Calculated properties

Task: estimate the PET-OMAD-S (machine-learned potential) result for GaSc$_{2}$Al$_{3}$N$_{6}$ (#156).
Answer: lowest Γ-point phonon frequency excluding acoustic modes (imaginary reported as negative) 107.3 1/cm, orientation-averaged linear thermal expansion coefficient α$_{L}$(300 K) 9.601 ×10⁻⁶ K⁻¹, heat-capacity-weighted average of the mode Grüneisen parameters at 300 K 2.012, Cp (300 K) 223.2 J/(mol K) and absolute entropy at 298.15 K 183.4 J/(mol K)

Task: estimate the DFT-PBEsol result for MgLu$_{3}$O (#221).
Answer: lowest Γ-point phonon frequency excluding acoustic modes (imaginary reported as negative) 98.74 1/cm, orientation-averaged linear thermal expansion coefficient α$_{L}$(300 K) 12.28 ×10⁻⁶ K⁻¹, heat-capacity-weighted average of the mode Grüneisen parameters at 300 K 1.552, Cp (300 K) 120.10 J/(mol K) and absolute entropy at 298.15 K 179.40 J/(mol K)

Q: What does PET-OMAD-S (machine-learned potential) give for Al$_{3}$PAsSb (#156)?
A: The lowest Γ-point phonon frequency excluding acoustic modes (imaginary reported as negative) is 51.45 1/cm, the orientation-averaged linear thermal expansion coefficient α$_{L}$(300 K) is 4.034 ×10⁻⁶ K⁻¹, the α$_{⊥c}$(300 K) is 7.195 ×10⁻⁶ K⁻¹, the CTE ∥ c at 300 K is -2.288 ×10⁻⁶ K⁻¹, the heat-capacity-weighted average of the mode Grüneisen parameters at 300 K is 0.509 and the Cp (300 K) is 132.30 J/(mol K).

Q: What does PET-OMAD-S (machine-learned potential) give for Al2CS (P-4m2)?
A: The lowest Γ-point phonon frequency excluding acoustic modes (imaginary reported as negative) is 211.4 1/cm, the orientation-averaged linear thermal expansion coefficient α$_{L}$(300 K) is 5.400 ×10⁻⁶ K⁻¹, the α$_{⊥c}$(300 K) is -0.078 ×10⁻⁶ K⁻¹, the CTE ∥ c at 300 K is 16.36 ×10⁻⁶ K⁻¹, the heat-capacity-weighted average of the mode Grüneisen parameters at 300 K is 0.905 and the Cp (300 K) is 74.44 J/(mol K).

Q: What does DFT-PBEsol give for VPtGa (F-43m)?
A: The lowest Γ-point phonon frequency excluding acoustic modes (imaginary reported as negative) is 205.8 1/cm, the orientation-averaged linear thermal expansion coefficient α$_{L}$(300 K) is 6.992 ×10⁻⁶ K⁻¹, the heat-capacity-weighted average of the mode Grüneisen parameters at 300 K is 1.581, the Cp (300 K) is 70.11 J/(mol K) and the absolute entropy at 298.15 K is 92.16 J/(mol K).

Q: What does DFT-PBEsol give for pyrite-type GeN$_{2}$?
A: The lowest Γ-point phonon frequency excluding acoustic modes (imaginary reported as negative) is 215.9 1/cm, the orientation-averaged linear thermal expansion coefficient α$_{L}$(300 K) is 5.070 ×10⁻⁶ K⁻¹, the heat-capacity-weighted average of the mode Grüneisen parameters at 300 K is 1.332, the Cp (300 K) is 45.93 J/(mol K) and the absolute entropy at 298.15 K is 33.48 J/(mol K).

Task: estimate the DFT-r2SCAN result for Ta$_{3}$Cr (#123).
Answer: lowest Γ-point phonon frequency excluding acoustic modes (imaginary reported as negative) 118.6 1/cm, Cp (300 K) 100.24 J/(mol K) and absolute entropy at 298.15 K 149.24 J/(mol K)

Q: What does DFT-r2SCAN give for MoRh (#187)?
A: The lowest Γ-point phonon frequency excluding acoustic modes (imaginary reported as negative) is 156.6 1/cm, the orientation-averaged linear thermal expansion coefficient α$_{L}$(300 K) is 7.159 ×10⁻⁶ K⁻¹, the α$_{⊥c}$(300 K) is 5.976 ×10⁻⁶ K⁻¹, the CTE ∥ c at 300 K is 9.525 ×10⁻⁶ K⁻¹, the heat-capacity-weighted average of the mode Grüneisen parameters at 300 K is 2.207 and the Cp (300 K) is 48.96 J/(mol K).

Task: estimate the PET-OMAD-S (machine-learned potential) result for calcium magnesium silicide (CaMgSi) (#62).
Answer: lowest Γ-point phonon frequency excluding acoustic modes (imaginary reported as negative) 123.5 1/cm, orientation-averaged linear thermal expansion coefficient α$_{L}$(300 K) 15.21 ×10⁻⁶ K⁻¹, heat-capacity-weighted average of the mode Grüneisen parameters at 300 K 1.326, Cp (300 K) 70.20 J/(mol K) and absolute entropy at 298.15 K 84.39 J/(mol K)

Task: estimate the DFT-PBEsol result for PdRhIn2 (Fm-3m).
Answer: lowest Γ-point phonon frequency excluding acoustic modes (imaginary reported as negative) 106.1 1/cm, orientation-averaged linear thermal expansion coefficient α$_{L}$(300 K) 14.57 ×10⁻⁶ K⁻¹, heat-capacity-weighted average of the mode Grüneisen parameters at 300 K 2.792, Cp (300 K) 101.84 J/(mol K) and absolute entropy at 298.15 K 166.84 J/(mol K)

Task: estimate the PET-OMAD-S (machine-learned potential) result for Be$_{4}$CdS$_{5}$ (#119).
Answer: lowest Γ-point phonon frequency excluding acoustic modes (imaginary reported as negative) 66.05 1/cm, orientation-averaged linear thermal expansion coefficient α$_{L}$(300 K) 5.133 ×10⁻⁶ K⁻¹, heat-capacity-weighted average of the mode Grüneisen parameters at 300 K 0.647, Cp (300 K) 194.3 J/(mol K) and absolute entropy at 298.15 K 202.8 J/(mol K)

Q: What does DFT-r2SCAN give for Sc$_{3}$In$_{2}$AlN$_{6}$ (#10)?
A: The lowest Γ-point phonon frequency excluding acoustic modes (imaginary reported as negative) is 120.2 1/cm, the orientation-averaged linear thermal expansion coefficient α$_{L}$(300 K) is 9.280 ×10⁻⁶ K⁻¹, the heat-capacity-weighted average of the mode Grüneisen parameters at 300 K is 2.022, the Cp (300 K) is 238.2 J/(mol K) and the absolute entropy at 298.15 K is 220.2 J/(mol K).

Q: What does PET-OMAD-S (machine-learned potential) give for Cu$_{2}$As (#225)?
A: The lowest Γ-point phonon frequency excluding acoustic modes (imaginary reported as negative) is 137.4 1/cm, the orientation-averaged linear thermal expansion coefficient α$_{L}$(300 K) is 14.34 ×10⁻⁶ K⁻¹, the heat-capacity-weighted average of the mode Grüneisen parameters at 300 K is 1.830, the Cp (300 K) is 73.23 J/(mol K) and the absolute entropy at 298.15 K is 115.23 J/(mol K).

Q: What does DFT-PBEsol give for AuAg (#187)?
A: The lowest Γ-point phonon frequency excluding acoustic modes (imaginary reported as negative) is 61.27 1/cm, the orientation-averaged linear thermal expansion coefficient α$_{L}$(300 K) is 15.48 ×10⁻⁶ K⁻¹, the α$_{⊥c}$(300 K) is 15.65 ×10⁻⁶ K⁻¹, the CTE ∥ c at 300 K is 15.12 ×10⁻⁶ K⁻¹, the heat-capacity-weighted average of the mode Grüneisen parameters at 300 K is 2.771 and the Cp (300 K) is 51.08 J/(mol K).
Experimentally, Au0.5Ag0.5 (alloy, Fm-3m) has a linear thermal expansion coefficient of 16.4 10⁻⁶/K (273 to 373 K, weighing in water at several temperatures).

Q: What does PET-OMAD-S (machine-learned potential) give for HfNH (F-43m)?
A: The lowest Γ-point phonon frequency excluding acoustic modes (imaginary reported as negative) is 430.0 1/cm, the orientation-averaged linear thermal expansion coefficient α$_{L}$(300 K) is 6.793 ×10⁻⁶ K⁻¹, the heat-capacity-weighted average of the mode Grüneisen parameters at 300 K is 1.697, the Cp (300 K) is 42.51 J/(mol K) and the absolute entropy at 298.15 K is 44.94 J/(mol K).

Task: estimate the PET-OMAD-S (machine-learned potential) result for GaAl$_{3}$As$_{4}$ (#6).
Answer: lowest Γ-point phonon frequency excluding acoustic modes (imaginary reported as negative) 55.09 1/cm, orientation-averaged linear thermal expansion coefficient α$_{L}$(300 K) 3.629 ×10⁻⁶ K⁻¹, heat-capacity-weighted average of the mode Grüneisen parameters at 300 K 0.450, Cp (300 K) 180.00 J/(mol K) and absolute entropy at 298.15 K 236.40 J/(mol K)